Calculated properties

With r2SCAN + SOC, we obtain for p-type carriers in KAuTe (space group No. 194) (remark: The undoped crystal's own electrons and holes change the coefficient by 10 μV/K or more up to 10²⁰ per cm³ at 300 K, up to 10²⁰ at 600 K and up to 10²⁰ at 900 K, and the second set's often at heavier doping and lower temperature too. Those values, of which some even have their sign reversed, hang on the overlap, and on giving electrons and holes the same relaxation time. r2SCAN can close a real gap) a (PF/τ)_max (600 K, abs(S) ≥ 100 μV/K) of 18 ×10¹⁰ W/(m K² s) and a (PF/τ)_max (900 K, abs(S) ≥ 100 μV/K) of 38 ×10¹⁰ W/(m K² s). Calculations on La$_2$Rh$_4$CuP$_3$ (space group No. 115) with DFT (r2SCAN) yield a L* of 75, a CIE a* of 3, a b* value of 4 and a C* value in CIELAB color space of 5. Calculations on Ca$_2$AgFeO$_3$Se (space group No. 129) with DFT (r2SCAN) yield an elastic constant C$_{11}$ of 161 GPa, an elastic constant C$_{12}$ of 97.0 GPa, an elastic constant C$_{13}$ of 58.7 GPa, an elastic constant C$_{33}$ of 141 GPa, an elastic constant C$_{44}$ of 44.3 GPa and an elastic constant C$_{66}$ of 74.7 GPa. With r2SCAN+rVV10, we obtain for CuAlTe2 (space group Pca21) a volumetric mass density of 5.14 g/cm^3, a formation energy ΔE$_{cp}$ relative to the most competing phases of 76 meV per atom and a cohesive energy per atom of 3.54 eV/atom. As measured, CuAlTe2 (chalcopyrite, I-42d) has a density of 5.5 g/cm³. With hybrid DFT (HSE06), we obtain for CaLa$_2$S$_4$ (space group No. 122) a computed direct gap E$_g$^dir of 3.09 eV and a computed band gap in the presence of spin-orbit coupling of 3.05 eV. In the lab, CaLa2S4 (Th3P4 type, I-43d) shows a band gap of 2.7 eV (powder). Calculations on LaAg$_3$ (space group No. 194) with DFT (r2SCAN) yield a C$_{abs}$/V of a small sphere in water (400–700 nm) of 32 μm²/μm³ and a C$_{abs}$/V of a small sphere in water (700–1350 nm) of 4.1 μm²/μm³. Calculations on Ba$_2$In$_2$Sn$_5$ (space group No. 123) with DFT (r2SCAN) yield a volume of 31.1 Å³ per atom. Calculations on a film of fcc Ag(110) on orthorhombic HfGeTe$_4$(010) with r2SCAN+rVV10 (remark: this method failed a lab check: work of separation) yield a work of separation (WoS) of 0.697 J/m². With r2SCAN shifted to the HSE06 gap + SOC, we obtain for Cs$_2$Sc$_2$ZrTe$_6$ (space group No. 12) a computed optical absorption onset relative to E$_g$ of 0.52 eV, a lowest photon energy with direct absorption coefficient α$_{dir}$ ≥ 10 μm⁻¹ of 1.77 eV, a coefficient of direct absorption for 589 nm light of 22 per μm and an ideal solar cell efficiency for a 0.5 μm thick absorber with direct absorption only of 15.1 %. With DFT (r2SCAN), we obtain for a neutral vacancy on the oxygen sublattice (site 1 of 2) in PdO$_2$F$_2$ (space group No. 2) (supercell size: 30 atoms) a computed largest energy gap near the Fermi level of 0.912 eV and a computed energy gap between occupied and unoccupied states of 0.912 eV. With DFT (r2SCAN), we obtain for 121Sb Mössbauer spectroscopy of Sr$_3$MnSb$_2$O$_9$ (space group No. 164) a Sb Mössbauer isomer shift with respect to InSb of 7.33 mm/s, a nuclear quadrupole coupling constant of antimony of -2.04 mm/s, an electric field gradient (EFG) V$_{zz}$ at antimony nuclei of 4.65 ×10²¹ V/m² and a η$_Q$(Sb) of 0.01. Calculations on LaP$_3$O$_9$ (space group No. 20) with DFT (r2SCAN) (remark: signs depend on the cell's orientation) yield an ionic Pockels coefficient r63 of 0.98 pm/V, an ionic Pockels coefficient r41 of 0.42 pm/V and an ionic Pockels coefficient r52 of 0.12 pm/V. With PBEsol+DMFT at 600 K, we obtain for Li$_4$Ni$_5$O$_{10}$ (space group No. 2) a proportion of states on the magnetic ions at the poorer edge of the DMFT band gap, defined as 0 if the gap is absent or set by a broad band of 22 %. Calculations on RbSbB$_2$O$_6$ (space group No. 9) with DFT (r2SCAN) (remark: signs depend on the cell's orientation) yield an electrooptic constant r$_{11}$ of 0.58 pm/V, an electrooptic constant r$_{23}$ of 0.53 pm/V, an electrooptic constant r$_{13}$ of -0.46 pm/V, an electrooptic constant r$_{31}$ of -0.44 pm/V, an electrooptic constant r$_{42}$ of 0.36 pm/V and an electrooptic constant r$_{51}$ of -0.35 pm/V. With r2SCAN+U+rVV10, we obtain for alpha-CuGaO$_2$ a computed band gap of 1.63 eV. Experimentally, it has a band gap of 2.55 eV (powder, optical absorption). Calculations on p-type carriers in NaMg(SO$_4$)F·2H$_2$O (space group No. 11) with r2SCAN + SOC (remark: The holes are so heavy that they may hop rather than move in bands, which the calculation assumes) yield a (S²σ/τ)_max at room temperature of 6.0 ×10¹⁰ W/(m K² s), a (S²σ/τ)_max at T = 600 K of 6.8 ×10¹⁰ W/(m K² s) and a (S²σ/τ)_max at T = 900 K of 6.5 ×10¹⁰ W/(m K² s). With r2SCAN+SOC, we obtain for VSi2 (space group Fm-3m) a net magnetic moment μ of 0.75 μB per atom. Calculations on the nitrogen–fluorine complex (N$_{\mathrm{O}}$–F$_{\mathrm{O}}$) in rutile GeO$_2$ (space group No. 136) with DFT (r2SCAN) yield an E(d = 3.76 Å) − E(nearest pair) for q = 0 (lowest found) of 0.31 eV, an E(d = 3.82 Å) − E(nearest pair) for q = 0 (lowest found) of 0.23 eV, an E(d = 4.3 Å) − E(nearest pair) for q = 0 (lowest found) of 0.47 eV and an E(d = 4.41 Å) − E(nearest pair) for q = 0 (lowest found) of 0.46 eV. With Boltzmann equation in r2SCAN, we obtain for Be4Pd2Se5S (space group P-4m2) (temperature: 300) an average lattice thermal conductivity at room temperature (r2SCAN) of 21.4 W/m·K, a r2SCAN BTE phonon thermal conductivity κ$_{ph}$ in the direction of poorest heat conduction at room temperature of 7.60 W/m·K, an anisotropy factor κ$_{lat}$(max)/κ$_{lat}$(min) at room temperature from the BTE with the r2SCAN meta-GGA of 3.72, a mean relative spectral width of the phonon modes at room temperature from Boltzmann transport theory at the r²SCAN level of 0.38 % and a wave-like tunneling fraction of the lattice thermal conductivity at room temperature from the Boltzmann transport equation with r2SCAN of 0.54 %. With DFT (r2SCAN), we obtain for gamma-CuCl a computed direct gap E$_g$^dir of 0.96 eV. As measured, it has a band gap of 3.4 eV (direct). Calculations on 2H beta-GaSe (300 K) with r2SCAN+rVV10 yield a phonon thermal conductivity of 18 W/m·K, an isotopically pure lattice thermal conductivity of 19 W/m·K, a lattice thermal conductivity including grain-boundary scattering (100 nm grains) of 8.0 W/m·K, a lattice contribution to the thermal diffusivity of 11 mm²/s, a constant-volume heat capacity of 1.59 MJ/(m³ K) and a heat-capacity-weighted relative anharmonic linewidth (% of phonon frequency) of 0.70. Experiment gives GaSe (phase not stated) a thermal conductivity of 9 W/(m K) (in the basal plane). With DFT (r2SCAN), we obtain for Y2Zn17 (space group R-3m) a formation enthalpy of -0.28 eV/atom. When it is measured, the formation enthalpy is -533 kJ/mol (298 K, Zn vapour pressure). Calculations on ScTiCoRh (space group No. 99) with DFT (r2SCAN) yield a Sc 3d projected DOS at the Fermi level (states/eV per Sc atom) of 0.34, a Ti 3d projected DOS at the Fermi level (states/eV per Ti atom) of 0.66, a Co 3d projected DOS at the Fermi level (states/eV per Co atom) of 0.17 and a Rh 4d projected DOS at the Fermi level (states/eV per Rh atom) of 0.20. Calculations on PdSnGe (space group No. 31) with DFT (r2SCAN) yield a volumetric mass density of 8.17 g/cm^3, a formation energy ΔE$_{cp}$ relative to the most competing phases of 122 meV per atom, a cohesive energy per atom of 3.96 eV/atom and a N(E$_F$) of 0.38 per eV per atom. With DFT (r2SCAN), we obtain for SrLuCuSe$_3$ (space group No. 63) an electric field gradient (EFG) V$_{zz}$ at strontium nuclei of 1.93 ×10²¹ V/m², a η$_Q$(Sr) of 0.90, a magnitude of e²qQ/h at the Sr site of 14.2 MHz, a Sr NQR frequency ν$_{NQR}$ (highest line) of 2.21 MHz, an electric field gradient (EFG) V$_{zz}$ at lutetium nuclei of 2.19 ×10²¹ V/m² and a η$_Q$(Lu) of 0.56. Calculations on chalcopyrite CuBSe$_2$ (-3% isotropic strain within the (001) plane) with DFT-PBEsol yield a CBM effective mass of 0.41 m_0. Calculations on InAl$_3$N$_2$As$_2$ (space group No. 156) with DFT (r2SCAN) yield a lattice constant a of 3.663 angstrom, a c lattice constant of 12.07 angstrom, a volumetric mass density of 4.423 g/cm^3, a nearest-neighbor distance averaged over all atoms of 2.163 angstrom, a shortest bond length from As to its first coordination sphere of 2.343 angstrom and a longest As–X distance (X = first-shell neighbor) of 2.439 angstrom. Calculations on TlAlPo$_2$ (space group No. 140) with r2SCAN shifted to the HSE06 gap + SOC yield a computed optical absorption onset relative to E$_g$ of 0.45 eV, a lowest photon energy with direct absorption coefficient α$_{dir}$ ≥ 10 μm⁻¹ of 1.23 eV, a coefficient of direct absorption for 589 nm light of 36 per μm and an ideal solar cell efficiency for a 0.5 μm thick absorber with direct absorption only of 0.5 %. Calculations on SiSeS (space group No. 12) with GW (G0W0@r2SCAN) yield a computed direct gap E$_g$^dir of 4.52 eV, a quasiparticle weight at the valence band maximum of 0.78, a Z$_{CBM}$ of 0.81, a computed band gap in the presence of spin-orbit coupling of 4.11 eV and a computed minimum vertical band gap in the presence of SOC of 4.52 eV. Calculations on NaAc$_2$NbO$_6$ (space group No. 14) with hybrid DFT (HSE06) yield a computed band gap of 5.11 eV. Calculations on holes in C6H2KN3O7 (space group P21/m) with r2SCAN + SOC yield a Seebeck coefficient S at T = 600 K and doping concentration 1e+18 cm⁻³ of 726 μV/K, a Seebeck coefficient S at T = 600 K and doping concentration 1e+19 cm⁻³ of 528 μV/K, a Seebeck coefficient S at T = 600 K and doping concentration 1e+20 cm⁻³ of 330 μV/K and a Seebeck coefficient S at T = 600 K and doping concentration 1e+21 cm⁻³ of 132 μV/K. With DFT (r2SCAN), we obtain for a neutral vacancy on the indium sublattice in Y$_3$Rh$_2$AgIn$_3$ (space group No. 157) (supercell size: 27 atoms) an average DOS within approximately ±0.4 eV of the Fermi level of 0.572 states/eV per atom.